Laboratory data

composition	unit-cell volume (experimental) [Å³]
CuAsH3O5 (P-1, 80 atoms per cell, diffraction)	810.9